Simulation summary

1. Cu2 Sc2 Y1 [Cmcm, no. 63]: r²SCAN density 5.08 g/cm³
2. HfGe2 (010) (Cmcm)/HfS2 (0001) (P-3m1): r²SCAN+rVV10 shortest distance across 2.49 Å, interface dipole -1.32 eV
3. I1 Li1 O6 Sr2 [R-3, no. 148]: PBEsol+D3(BJ) lowest optical phonon at the zone centre (negative if imaginary) 35.00 cm⁻¹, mean electronic relative permittivity 3.718, long-wavelength refractive index (mean over directions) 1.928, birefringence (extraordinary less ordinary index) -0.005
4. Al3.5Ru0.5C3 [R-3m, no. 166], random solid solution: r²SCAN mean sizes of spin moments in atomic spheres (Ru) 0.30 μB
5. GaN channel with an a-Hf0.8La0.2O1.38N0.35 dielectric: dielectric-dependent PBE0 (remark: a learned potential made the glass) theoretical insulator gap 4.65 eV
6. Sr3NiOs2O9 [P-3m1]: r²SCAN mean field temperature 881 K
7. CaC2-type BaO2, [001], [110] shear strain component = +1.2%: r²SCAN mean distance to the nearest neighbour 1.883 Å, shortest distance from O to its first shell of neighbours 1.480 Å, longest distance from O to its first shell of neighbours 1.480 Å
8. Au1 Cu2 O3 [C2, no. 5]: r²SCAN largest atomic moment 0.67 μB, magnetisation 0.00 T, size of the spin polarisation at Fermi level 0.00 %, lead of parallel spins over the best other order -23 meV per magnetic atom
9. Co1 Ga1 Y1 [C2/m, no. 12]: r²SCAN mean spins with what they induce (Co) 0.93 μB
10. F1 Sb3 Y5 [P63/mcm, no. 193]: r²SCAN theoretical band gap with spin-orbit coupling 0.00 eV
11. Bi2 C1 La2 Y2 [I4/mmm, no. 139]: r²SCAN+rVV10 states at the Fermi level 0.76 per eV per atom
12. single-layer MoTe2 channel with an a-Hf0.7Si0.3O2 dielectric: r²SCAN with hybrid band edges (remark: a learned potential made the glass; this method failed its lab check) electron barrier 1.743 eV, hole barrier 3.784 eV
13. Cr1 Cs2 H6 Na1 [P-3m1, no. 164]: r²SCAN energy above hull 0.0 meV/atom, cohesive energy 2.28 eV/atom, density 2.94 g/cm³
14. C17H9Cl2NO3Pb [P-1, no. 2]: r²SCAN+rVV10 mean electron effective mass 5.70 m_e
15. HgZn4STe4 [Imm2], (100) surface, 4.3 Å film: GGA-PBEsol surface electron affinity 3.33 eV
16. Br6 Ru1 Se2 [C2/m, no. 12]: r²SCAN+rVV10 shifted to the HSE06 gap refractive index at long wavelengths 2.47, electronic permittivity 6.10, refractive index at 589 nm 2.82, birefringence at long wavelengths 0.444, birefringence at 589 nm 0.691, onset of direct absorption at 1 per μm 2.28 eV
17. Rh1 Te6 Ti3 [R-3, no. 148]: r²SCAN (remark: metallic, and in good metals electrons carry most of the heat) bulk over shear modulus 1.49, longitudinal sound speed 4.00 km/s, transverse sound speed 2.38 km/s, mean sound speed 2.64 km/s, Debye temperature 270 K, minimum lattice thermal conductivity 0.58 W/(m K)
18. Bi2 Br1 Lu1 O4 [P4/mmm, no. 123], calculated at 600 K: r²SCAN median free path (heat carriers) 12 nm, median speed (heat carriers) 2.1 km/s, median lifetime (heat carriers) 5.9 ps
19. Ca4 F4 S1 Te1 [Cmmm, no. 65], uniaxial [010] strain of +2.4%: MACE-MPA-0 (machine-learned potential) energy relative to the unstrained cell 3.492 meV/atom, uniaxial stress, positive in tension 2.516 GPa
20. Ca1 Cu1 F5 [C2/c, no. 15]: r²SCAN formation energy -2.76 eV/atom
21. Ti4IrZn3 [P4/mmm]: r²SCAN net magnetic moment 0.00 μB/atom
22. TiFeC [P-62m]: r²SCAN resistivity times mean free path along worst axis 54.4 ×10⁻¹⁶ Ω m²
23. Pb3 Yb5 [P63/mcm, no. 193], Sn at infinite dilution: r²SCAN (remark: it replaces Pb; with a chemical potential of -0.84 eV for the replaced atom) heat of solution from its element -1.07 eV
24. a-SiMgON (23.5 at.% Si, 20.1 at.% Mg, 35 at.% O and 21.4 at.% N): r²SCAN+rVV10 (remark: a learned potential made the glass; this method failed its lab check; its conductivities tend to be low) Allen-Feldman thermal conductivity at 300 K 1.22 W/(m K), thermal diffusivity at 300 K 0.535 mm²/s
25. MnTe [F-43m]: r²SCAN (remark: without LO-TO splitting) highest zone-center phonon frequency 178 cm-1; vs measured: MnTe (F-43m): highest zone-centre phonon 190 cm⁻¹ (film, 17 K, Raman scattering)
26. Rb3CrO4 [I-42m]: LDA+U largest spin moment on one atom 1.032 μB
27. (101) Cu1 La1 Mg1 Se3 surface [P21/m, no. 11], outermost layer Se, subsurface Mg: r²SCAN filled surface states above valence top 0.33 eV, tensile surface stress averaged over directions -0.7 N/m
28. (01-1) Cr3 F8 In2 surface [P-1, no. 2], outermost layer In (out of InF), subsurface F, F, Cr, InF, F, Cr, F, F (out of InF) and Cr: r²SCAN+U+rVV10 tensile surface stress averaged over directions 0.3 N/m
29. Sr2Cu2CoO2S2 [I4/mmm]: r²SCAN mean Bader basin volume (Sr) 16.6 Å³, mean Bader basin volume (Cu) 12.8 Å³, mean Bader basin volume (Co) 10.6 Å³, mean Bader basin volume (O) 12.6 Å³, mean Bader basin volume (S) 23.3 Å³
30. Ca2Pd2Cu [C2/c]: r²SCAN electrons per atom (filled shells, Pd 4d) 9.6, band centre from the Fermi level (filled shells, Pd 4d) -2.98 eV, electrons per atom (filled shells, Cu 3d) 9.8, band centre from the Fermi level (filled shells, Cu 3d) -2.56 eV
31. (103) Ba3 O7 Sc2 surface [I4/mmm, no. 139], outermost layer ScO, subsurface O: r²SCAN work function 4.66 eV
32. C8H12O3 [P-1, no. 2]: r²SCAN+rVV10 nearest neighbours (H–O) 0.98 Å, nearest neighbours (C–H) 1.08 Å, nearest neighbours (C–O) 1.22 Å